monoclinic BiLi2SbSe4 (space group P2/m, #10) / r2SCAN / average volume per atom: 23.8 Å³ per atom
rhombohedral Cu3P2O8 (space group R3, #146) / r²SCAN+U / average volume per atom: 11.9 Å³ per atom; vs measured: Cu3P2O8 (P-1): volume = 10.82 Å³/atom (diffraction)
orthorhombic Sn4In2Ba (space group Cmmm, #65) / r2SCAN / average volume per atom: 30.8 Å³ per atom
BiIn3Te4 (space group I4/mmm) / r²SCAN+rVV10 / average volume per atom: 31.0 Å³ per atom
tetragonal SnCd11Mg4Te16 (space group I-42m, #121) / HSEsol / average volume per atom: 34.3 Å³ per atom
monoclinic Cr5TlSe8 (space group C2/m, #12) / rev-vdW-DF2 / average volume per atom: 20.4 Å³ per atom; vs measured: volume = 20.76 Å³/atom (diffraction)
Mg2FeNi5B2 (space group P4/mbm) / r2SCAN / average volume per atom: 10.8 Å³ per atom
monoclinic IrAgBa2S4 (space group C2/m, #12), 1/1 superlattice / LDA / average volume per atom: 24.0 Å³ per atom
triclinic Hg2Cd3MgSe2Te4 (space group P1, #1) / HSE06 / average volume per atom: 32.8 Å³ per atom
tetragonal InLa5Te4 (space group I4/m, #87) / r²SCAN+rVV10 / average volume per atom: 34.2 Å³ per atom
monoclinic InAlSi2S6 (space group Cm, #8), -1.2% uniaxial strain parallel to [100] / MACE-MPA-0+D3(BJ) (machine-learned potential) / average volume per atom: 20.8 Å³ per atom
CaMg2Au2In2 (space group R-3m) / r2SCAN / average volume per atom: 22.7 Å³ per atom
tetragonal ordered Rb1.5K0.5S (space group P-4m2, #115) / HSE06 / average volume per atom: 38.1 Å³ per atom
monoclinic C16H12FeN8 (space group C2/c, #15) / r²SCAN+rVV10 / average volume per atom: 10.4 Å³ per atom
monoclinic C20H8Br2O2 (space group P21/c, #14) / r²SCAN+rVV10 / average volume per atom: 11.0 Å³ per atom; vs measured: volume = 11.60 Å³/atom (300 K, diffraction)
orthorhombic Pt5Rh4Ni (space group Pmmm, #47) / r2SCAN / average volume per atom: 14.3 Å³ per atom